First-principles data

Task: estimate the r²SCAN result for D022 TiAl3.
Answer: density of states within about 0.2 eV of the Fermi level 0.403 states/eV per atom, mean Fermi velocity 5.004 10⁵ m/s, Drude plasma energy (mean over directions) 4.412 eV, Drude plasma energy (in the basal plane) 4.551 eV, Drude plasma energy (along c) 4.121 eV and resistivity times mean free path, ρλ (mean over directions) 14.41 10⁻¹⁶ Ω m²

Q: What does r²SCAN give for WMoCSi (space group Pmm2)?
A: The density of states within about 0.2 eV of the Fermi level is 0.441 states/eV per atom, the mean Fermi velocity is 3.928 10⁵ m/s, the Drude plasma energy (mean over directions) is 4.185 eV and the resistivity times mean free path, ρλ (mean over directions) is 13.43 10⁻¹⁶ Ω m².

Task: estimate the r²SCAN result for alpha-Ga.
Answer: density of states within about 0.2 eV of the Fermi level 0.172 states/eV per atom, mean Fermi velocity 8.557 10⁵ m/s, Drude plasma energy (mean over directions) 5.453 eV and resistivity times mean free path, ρλ (mean over directions) 20.88 10⁻¹⁶ Ω m²

Task: estimate the r²SCAN result for B2 RuZr (space group Pm-3m).
Answer: density of states within about 0.2 eV of the Fermi level 0.258 states/eV per atom, mean Fermi velocity 7.450 10⁵ m/s, Drude plasma energy (mean over directions) 4.758 eV and resistivity times mean free path, ρλ (mean over directions) 17.56 10⁻¹⁶ Ω m²

Task: estimate the PW91 result for B1 HfN.
Answer: density of states within about 0.2 eV of the Fermi level 0.311 states/eV per atom and mean Fermi velocity 10.74 10⁵ m/s

Task: estimate the r²SCAN result for A15 Zr3Au (space group Pm-3n).
Answer: density of states within about 0.2 eV of the Fermi level 0.945 states/eV per atom

Experiment gives Mo (Im-3m) a product of resistivity and mean free path of 6.2 10⁻¹⁶ Ω m² (film, 295 K, by Fuchs' model, Fuchs-Sondheimer fit of resistivity against thickness). Experiment gives unstrained Mo (Im-3m) a plasma energy of 5.78 eV (from infrared Drude fit, optical).
Q: What does RPBE give for body-centered cubic Mo (shear strain of +3% between the [110] and [001] directions)?
A: The density of states within about 0.2 eV of the Fermi level is 0.629 states/eV per atom, the mean Fermi velocity is 7.783 10⁵ m/s, the Drude plasma energy (mean over directions) is 8.454 eV, the resistivity times mean free path, ρλ (mean over directions) is 6.119 10⁻¹⁶ Ω m², the energy relative to the unstrained cell is 4.940 meV/atom and the shear stress is 3.022 GPa.

Q: What does LAK give for ZrTa2C3 (space group P-3m1)?
A: The density of states within about 0.2 eV of the Fermi level is 0.271 states/eV per atom.

Q: What does r2SCAN+D3(BJ) give for Al3N2As (space group P3m1) (at the lattice parameters of Al3N2P)?
A: The density of states within about 0.2 eV of the Fermi level is 0.172 states/eV per atom, the Drude plasma energy (mean over directions) is 3.979 eV, the Drude plasma energy (in the basal plane) is 4.342 eV, the Drude plasma energy (along c) is 3.127 eV, the resistivity times mean free path, ρλ (mean over directions) is 22.24 10⁻¹⁶ Ω m² and the resistivity times mean free path, ρλ (in the basal plane) is 19.11 10⁻¹⁶ Ω m².

Task: estimate the optB86b-vdW result for α-Zr (space group P63/mmc) (at 6 GPa).
Answer: density of states within about 0.2 eV of the Fermi level 1.006 states/eV per atom and mean Fermi velocity 3.507 10⁵ m/s

Q: What does GGA-PBE give for NiAgAl (space group I4mm) (on the lattice of NiCuAl)?
A: The density of states within about 0.2 eV of the Fermi level is 0.371 states/eV per atom and the mean Fermi velocity is 7.884 10⁵ m/s.

Task: estimate the r²SCAN result for TaN (space group P6_3mc).
Answer: density of states within about 0.2 eV of the Fermi level 0.167 states/eV per atom, mean Fermi velocity 2.836 10⁵ m/s, Drude plasma energy (mean over directions) 1.847 eV, Drude plasma energy (in the basal plane) 1.935 eV, Drude plasma energy (along c) 1.655 eV and resistivity times mean free path, ρλ (mean over directions) 46.97 10⁻¹⁶ Ω m²

Q: What does GGA-PBE give for B2 ScPt (space group Pm-3m)?
A: The density of states within about 0.2 eV of the Fermi level is 0.607 states/eV per atom and the mean Fermi velocity is 7.258 10⁵ m/s.

Task: estimate the r²SCAN result for Heusler TiRu2Al (space group Fm-3m).
Answer: density of states within about 0.2 eV of the Fermi level 0.855 states/eV per atom, mean Fermi velocity 3.463 10⁵ m/s, Drude plasma energy (mean over directions) 4.862 eV and resistivity times mean free path, ρλ (mean over directions) 8.342 10⁻¹⁶ Ω m²

Task: estimate the GGA-PBE result for fluorite-type PtSn2(111) surface (t_film = 7.6 Å).
Answer: density of states within about 0.2 eV of the Fermi level 0.526 states/eV per atom

Task: estimate the GGA-PBEsol result for ScAuGe (space group P6_3mc) (under an applied pressure of 5 GPa) (remark: doubtful).
Answer: density of states within about 0.2 eV of the Fermi level 0.192 states/eV per atom and resistivity times mean free path, ρλ (along c) 59.84 10⁻¹⁶ Ω m²

Q: What does GGA-PBE give for TaAs (space group P-6m2)?
A: The density of states within about 0.2 eV of the Fermi level is 0.140 states/eV per atom, the Drude plasma energy (mean over directions) is 1.845 eV, the Drude plasma energy (along c) is 2.293 eV, the resistivity times mean free path, ρλ (mean over directions) is 64.53 10⁻¹⁶ Ω m², the resistivity times mean free path, ρλ (in the basal plane) is 79.66 10⁻¹⁶ Ω m² and the resistivity times mean free path, ρλ (along c) is 46.77 10⁻¹⁶ Ω m².

As measured, unstrained In (I4/mmm) has a plasma energy of 10.9 eV (unrestricted Drude plus two-Lorentz fit).
Task: estimate the GGA-PBEsol result for body-centered tetragonal In (+3% [100] uniaxial strain, lateral dimensions fixed).
Answer: density of states within about 0.2 eV of the Fermi level 0.452 states/eV per atom, mean Fermi velocity 14.70 10⁵ m/s, Drude plasma energy (mean over directions) 10.50 eV, resistivity times mean free path, ρλ (mean over directions) 7.054 10⁻¹⁶ Ω m² and uniaxial stress, positive in tension 1.324 GPa

Measurements on Ti (P63/mmc) find a plasma energy of 2.52 eV (Drude fit by eye to infrared optical constants).
Q: What does r²SCAN give for face-centered cubic Ti?
A: The density of states within about 0.2 eV of the Fermi level is 1.570 states/eV per atom, the mean Fermi velocity is 3.472 10⁵ m/s, the Drude plasma energy (mean over directions) is 5.646 eV and the resistivity times mean free path, ρλ (mean over directions) is 5.935 10⁻¹⁶ Ω m².

Task: estimate the DFT-LDA result for CuAl6 (space group R-3).
Answer: density of states within about 0.2 eV of the Fermi level 0.371 states/eV per atom

Task: estimate the r2SCAN+D3(BJ)-ATM result for Hf2CP (space group R3m).
Answer: density of states within about 0.2 eV of the Fermi level 0.459 states/eV per atom and mean Fermi velocity 4.086 10⁵ m/s

Q: What does r²SCAN give for Zr2NbCN2 (space group P-3m1)?
A: The density of states within about 0.2 eV of the Fermi level is 0.304 states/eV per atom, the Drude plasma energy (mean over directions) is 5.971 eV, the Drude plasma energy (in the basal plane) is 6.041 eV, the Drude plasma energy (along c) is 5.828 eV, the resistivity times mean free path, ρλ (mean over directions) is 10.48 10⁻¹⁶ Ω m² and the resistivity times mean free path, ρλ (in the basal plane) is 9.679 10⁻¹⁶ Ω m².

Q: What does GGA-PBE give for NiB(100) surface (space group Cmcm) (t_film = 4.3 Å)?
A: The density of states within about 0.2 eV of the Fermi level is 0.559 states/eV per atom.

Q: What does PW91 give for HfTiN2 (space group P4/nmm)?
A: The density of states within about 0.2 eV of the Fermi level is 0.386 states/eV per atom.